Compound	Symmetry	Case	Theory	Remark	Result	expt.
C₁₂H₂₀Cl₂CuN₄O₁₂	P1̄	-	r²SCAN+rVV10	-	average Bader charge of N -0.75 e; average Bader charge of H 0.10 e; average Bader charge of Cu 1.17 e; average Bader charge of C 0.38 e; average Bader charge of O -0.95 e; average Bader charge of Cl 3.31 e	-
BiCSc₄Si	Cmcm	-	r²SCAN	-	mean Bader basin volume V_Bader of Sc 11.8 Å3; mean Bader basin volume V_Bader of Si 37.6 Å3; mean Bader basin volume V_Bader of C 16.2 Å3; mean Bader basin volume V_Bader of Bi 40.8 Å3	-
Ga₂Mn₂Yb	I4/mmm	-	MACE-MPA-0 (machine-learned potential)	not the ground state; without LO-TO splitting	highest phonon wavenumber at q = 0 (without LO–TO splitting) 212 cm-1	-
Cl₆CsInK₂	R3	-	r²SCAN+rVV10	-	electron DOS effective mass 0.85 m_e; 300 K effective density of conduction-band states NC 2e+19 per cm³; splitting between the lowest and second-lowest conduction bands 2.02 eV; valence-band hole effective mass 17 m_e; DOS effective mass m*_DOS (holes) 21 m_e; NV (300 K) 2.4e+21 per cm³	-
RbLaBe2F8	R-3	-	r²SCAN	-	valence-band hole effective mass within the ab plane 11 m_e; mh* along c 25 m_e	-
I41/amd Mo2N(001) on Fm-3m NiO(100)	-	-	r²SCAN+rVV10	-	shortest interatomic distance across the interface 2.05 angstrom; interfacial dipole energy 0.902 eV	-
Lu5Ir4Ge10	P4/mbm	-	r²SCAN	-	D(EF) with spin-orbit interaction 0.35 per eV per atom	-
MnIBr2	Cm	-	r²SCAN+U+rVV10	-	partial DOS of Mn 3d states at EF per eV and Mn atom 0.37; partial DOS of I 5p states at EF per eV and I atom 0.79; partial DOS of Br 4p states at EF per eV and Br atom 0.51	-
AgCrO₈S₂	C2/m	-	r²SCAN+U	-	electron DOS effective mass 16 m_e; 300 K effective density of conduction-band states NC 1.6e+21 per cm³; CB1–CB2 separation within the CBM spin channel 0.04 eV; valence-band hole effective mass 8.5 m_e; DOS effective mass m*_DOS (holes) 15 m_e; NV (300 K) 1.4e+21 per cm³	-
cesium fluorosulfate	P2₁/c	-	r²SCAN	-	hull distance 0.0 meV atom⁻¹; cohesive energy (E_coh) 4.17 eV per atom; calculated density 3.43 g/cc	-
CuHgO	P2₁/m	-	r²SCAN	doubtful	directional harmonic mean hole mass ⟨1/mh*⟩⁻¹ 0.739 m_e	-
Ca7CuPt2O12	C2	-	r²SCAN	-	3d orbital population per Cu atom (occupied states) 9.3; band center ε_3d − E_VBM of occupied Cu states -2.51 eV; 5d orbital population per Pt atom (occupied states) 7.6; band center ε_5d − E_VBM of occupied Pt states -3.97 eV; 2p orbital population per O atom (occupied states) 5.2; band center ε_2p − E_VBM of occupied O states -2.89 eV	-
Au₆In₅	Cmmm	-	r²SCAN	-	width of the photon-energy range with hyperbolic dispersion 0.00 eV; mean imaginary part of the interband dielectric function from 800 to 2500 nm 69	-
BaCaIrLa₂	P4/mmm	-	optB88-vdW	-	elastic constant C33 75.33 GPa; elastic constant C44 15.23 GPa; Poisson's ratio (Hill) 0.307; polycrystalline longitudinal elastic wave velocity vl 3.573 km s⁻¹; transverse elastic wave velocity in the polycrystal 1.885 km s⁻¹; Debye temperature from elastic constants 187.9 K	-
BeGa₄Ir₅	P4/mmm	-	r²SCAN	-	imaginary dielectric function ε2 (interband only) at 0.5 eV 35; imaginary dielectric function ε2 (interband only) at 0.75 eV 17; imaginary dielectric function ε2 (interband only) at 1 eV 16; imaginary dielectric function ε2 (interband only) at 1.25 eV 21; imaginary dielectric function ε2 (interband only) at 1.5 eV 20; imaginary dielectric function ε2 (interband only) at 2 eV 16	-
HfSc₄Y	Amm2	-	r²SCAN	-	E_form 0.06 eV per atom	-
CoO	R-3m	-	r²SCAN+U	without LO-TO splitting	highest phonon wavenumber at q = 0 (without LO–TO splitting) 371 cm-1	CoO (Fm-3m): highest zone-centre phonon = 335.2 cm⁻¹ (295 K, infrared reflectivity)
amorphous Ta₀.₈Nb₀.₂O₂.₅	-	-	r²SCAN	a learned potential made the glass	static relative permittivity εr 20.423	-
Al₂In₃P₃Sb₂	R3m	shear strain of +0.75% between the [112̄0] and [0001] directions	r²SCAN	-	avg. NN distance rNN 2.538 angstrom; distance from antimony to the closest atom in its first coordination shell 2.627 angstrom; first-shell Sb bond distance (max.) 2.815 angstrom	-
copper magnesium tin selenide	I4̄	Vac_Mg defect	r²SCAN with HSE06 band edges	further charges may be stable	(0/-1) CTL above the VBM 0.22 eV; (0/-1) CTL below the CBM 0.75 eV; (-1/-2) CTL above the VBM 0.29 eV; (-1/-2) CTL below the CBM 0.68 eV	-
Nb2AlC MAX phase	P63/mmc	Mo substituting for Al, 1 in 8	r²SCAN	doubtful	substitution energy E_sub 1.90 eV	-
La0.5Bi0.5Ga0.25Lu0.75O3/PbZrO3 on La0.5Bi0.5Ga0.25Lu0.75O3(001)	-	-	a dielectric-dependent hybrid with spin–orbit coupling	this method failed a lab check: barrier for electrons	Ec(second layer) - Ec(first layer) -0.360 eV	-
AuLaNi₄	F4̄3m	-	r²SCAN	-	5d orbital population per La atom (occupied states) 2.8; normalized first moment of the occupied La 5d projected density of states about EF -2.73 eV; 4f orbital population per La atom (occupied states) 0.3; normalized first moment of the occupied La 4f projected density of states about EF -1.82 eV; 3d orbital population per Ni atom (occupied states) 8.8; normalized first moment of the occupied Ni 3d projected density of states about EF -1.44 eV	-
bismuth selenite	P2₁/c	Biᵢ defect	r²SCAN with HSE06 band edges	further charges may be stable	ZPL position for electron capture by a center of charge 0 2.41 eV; relaxation energy for electron capture in charge state 0 1.55 eV; luminescence peak if a centre of charge 0 captures an electron radiatively 0.86 eV; PL FWHM (300 K, electron capture, initial charge 0) 0.69 eV	-